DFT results

DFT (r2SCAN) gives HgSe (Pnma) a volume per atom of 29 Å3/atom. Experiment gives HgSe (F-43m) a volume of 28.15 Å³/atom (diffraction).
rigid-ion Morse (force field) gives SnGeSiO₆ (P312) a volume per atom of 10 Å3/atom.
DFT (r2SCAN) predicts that Sr₂Ta₂O₇ (Cmc2₁) has a formation energy per atom of -3.3 eV atom⁻¹.
DFT (r2SCAN) predicts that PdPt (I4₁/amd) has a maximum ρλ over the transport axes of 7.37 ×10⁻¹⁶ Ω m² and a degree of spin polarization of the current of -10 %.
r2SCAN+rVV10 gives C₈H₁₄F₂O₅ (P1̄) a formation energy per atom of -0.6 eV atom⁻¹.
DFT (r2SCAN) gives Na₃La₂(BO₃)₃ (Amm2) a frequency of the most intense Raman mode of 95 cm^-1, an area % of the strongest Raman peak of 16, a scattering efficiency of the strongest Raman line of 21 ×10⁻⁹ per cm per sr, a Raman efficiency summed over all modes of 130 ×10⁻⁹ per cm per sr and a mean ε∞ of 3.01.
r2SCAN+rVV10 gives TiAl(101) (P4/mmm) deposited on PtF₄(100) (Fdd2) (remark: this method failed a lab check: work of separation) a W_sep of 9.28 J/m².
hybrid DFT (HSE06) gives the ZnTe(110) (F4̄3m)/InAs(110) (F4̄3m) heterointerface, fit 2 (remark: this method missed its lab check) a barrier height for holes going from ZnTe to InAs of -0.17 eV and a barrier height for electrons going from InAs to ZnTe of 1.58 eV.
DFT (r2SCAN) gives CuAg₈ (P3̄1m) a bare Drude plasma energy of 8.75 eV, a lowest bare plasma energy over all polarisations of 8.46 eV, a plasmonic figure of merit −ε′/ε″ at 633 nm of 14, a solar absorptance at zero transmittance of 10 %, a daylight transmittance of a 10 nm film of 60 % and an energy width ΔE of the hyperbolic window of 0.00 eV.
r2SCAN+U shifted to the HSE06 gap predicts that CdNi₂AsO₆ (P1) has a calculated absorption onset relative to the band gap of 0.03 eV, a photon energy at which the direct absorption coefficient reaches 10 μm⁻¹ of 2.13 eV, a direct optical absorption coefficient α at λ = 589 nm of 4.3 per μm and an ideal solar conversion efficiency of a 0.5 micron thick PV cell without phonon-assisted absorption of 20.1 %.
DFT (r2SCAN) gives a scandium atom occupying a titanium lattice site (ScTi) in Ti₂MoCo (Fm3̄m) (1/16 substitution) a density of states within about 0.4 eV of the Fermi energy of 0.934 states/eV per atom.
r2SCAN+rVV10 predicts that a-Si₇₂N₂₈ (2.377 g/cc) (remark: a learned potential made the glass) has a specific heat capacity in the harmonic approximation at 100 K of 0.245 J g⁻¹ K⁻¹, a specific heat capacity in the harmonic approximation at 150 K of 0.412 J g⁻¹ K⁻¹, a specific heat capacity in the harmonic approximation at 200 K of 0.546 J g⁻¹ K⁻¹, a specific heat capacity in the harmonic approximation at 250 K of 0.647 J g⁻¹ K⁻¹, a specific heat capacity in the harmonic approximation at 300 K of 0.724 J g⁻¹ K⁻¹ and a specific heat capacity in the harmonic approximation at 400 K of 0.827 J g⁻¹ K⁻¹.
mBEEF gives BaAg₂SiSe₄ (I4̄2m) a calculated bandgap of 0.9 eV. As measured, it has a band gap of 1.83 eV (tetragonal).
r2SCAN+rVV10 shifted to the HSE06 gap gives Ba₂MgBr₆ (P2₁/c) a photon energy at which the direct absorption coefficient reaches 1 μm⁻¹ of 5.81 eV, a calculated absorption onset relative to the band gap of 0.10 eV, a photon energy at which the direct absorption coefficient reaches 10 μm⁻¹ of 6.24 eV, a direct optical absorption coefficient α at λ = 589 nm of 0.00 per μm and an ideal solar conversion efficiency of a 0.5 micron thick PV cell without phonon-assisted absorption of 0.0 %.
hybrid DFT (HSE06) gives Hf₃SnO₈ (P1) a calculated smallest valence-to-conduction band separation at the same k-point of 5.37 eV and a calculated band gap in the presence of spin-orbit coupling of 5.35 eV.
r2SCAN+rVV10 shifted to the HSE06 gap predicts that RbK2PuBr6 (P21/c) has a photon energy at which the direct absorption coefficient reaches 1 μm⁻¹ of 5.45 eV, a calculated absorption onset relative to the band gap of 1.84 eV, a photon energy at which the direct absorption coefficient reaches 10 μm⁻¹ of 6.14 eV, a direct optical absorption coefficient α at λ = 589 nm of 0.00 per μm and an ideal solar conversion efficiency of a 0.5 micron thick PV cell without phonon-assisted absorption of 0.1 %.
DFT (r2SCAN) gives Sr₃Cu₄Ga₄ (I4̄3m) an average volume of strontium atoms by Bader partitioning of 19.7 Å3, an average volume of copper atoms by Bader partitioning of 17.1 Å3 and an average volume of gallium atoms by Bader partitioning of 24.9 Å3.
hybrid DFT (HSE06) gives LaNi₂In (R3̄m) a calculated bandgap of 0.0 eV.
WC predicts that RbNaLi₂S₂ (P4mm) has a calculated bandgap of 2.4 eV.
DFT (PBEsol) predicts that Hg₂Zn₄TeSSe₄ (C2) has a lowest zone-center optical phonon frequency (negative if imaginary) of 23.15 cm^-1.
DFT (r2SCAN) gives YbMgNi₄ (F4̄3m) an average volume of ytterbium atoms by Bader partitioning of 14.5 Å3, an average volume of magnesium atoms by Bader partitioning of 5.9 Å3 and an average volume of nickel atoms by Bader partitioning of 15.5 Å3.
r2SCAN+rVV10 predicts that SrBeSbH (P4/nmm) has a calculated bandgap of 0.8 eV.
hybrid DFT (HSE06) predicts that Ta3Au3Zn3Al2Ga (P-1) has a density of states within about 0.4 eV of the Fermi energy of 0.325 states/eV per atom.
DFT (r2SCAN) gives HfIr₂Si₂ (P4/nmm) an average volume of hafnium atoms by Bader partitioning of 13.9 Å3, an average volume of iridium atoms by Bader partitioning of 23.1 Å3 and an average volume of silicon atoms by Bader partitioning of 8.9 Å3.
DFT (r2SCAN) predicts that Na4AgAuAs2 (C2/m) has an E(VB) − E(VB−1) of 0.08 eV.
DFT (r2SCAN) gives FeAl6Ge2 (P-62m) a mean Bader charge on iron atoms of -4.23 e, a mean Bader charge on aluminum atoms of 1.45 e and a mean Bader charge on germanium atoms of -2.24 e.
DFT (r2SCAN) gives HoYRu₂B₄ (Amm2) a density ρ of 7.19 g/cm³, an energy above the convex hull of competing phases of 253 meV per atom and a density of states at the Fermi level of 0.22 per eV per atom.
r2SCAN+rVV10 predicts that CsRaPSe₄ (P2₁/m) has a ΔE_hull of 0.0 meV per atom, a cohesive energy (E_coh) of 3.63 eV atom⁻¹, a density ρ of 4.96 g/cm³ and a formation energy per atom including spin-orbit coupling of -1.229 eV atom⁻¹.
DFT (r2SCAN) gives a phosphorus–vacancy defect pair (PTe–VCd) in zinc-blende CdTe (remark: the host may rearrange around P_Te–v_Cd(+1); P_Te–v_Cd can rearrange into a lower defect) a metastable charge-state transition level (+2/+1) referenced to the VBM of 0.01 eV.
r2SCAN+U predicts that Sr5La5CuNi4O20 (P1) has a ΔE_hull of 3 meV per atom and a density ρ of 6.37 g/cm³.
HSE12s predicts that MgZnNa₄Si₂Se₈ (Amm2) (at a pressure of 1 GPa) has a calculated smallest direct gap of 2.306 eV.
DFT (r2SCAN) gives NiPt₄Zn₅ (P4/mmm) a lightness (L*) of 81, an a* coordinate in CIELAB color space of 0.00, a b* (CIELAB color) of 6 and a CIELAB chroma of 6.